spinel Sn3N4 (Fd-3m), on the r2SCAN structure by HSE06 with spin-orbit coupling => calculated least direct gap 1.64 eV; vs experimental value: band gap = 1.55 eV (γ, spinel)
K2Zn6O7 (P4_2/mnm) by hybrid DFT (HSE06) => calculated least direct gap 2.56 eV, calculated band gap with spin-orbit coupling 2.56 eV
K3Ni2SbO6 (C2/m) by r2SCAN+U => calculated least direct gap 3.32 eV, calculated band gap with spin-orbit coupling 3.26 eV
fluorite-type tin(IV) oxide by r2SCAN+rVV10 => calculated least direct gap 2.33 eV; vs experimental value: SnO2 (rutile, P42/mnm): band gap = 3.8 eV (powder, UV-vis-NIR diffuse reflectance)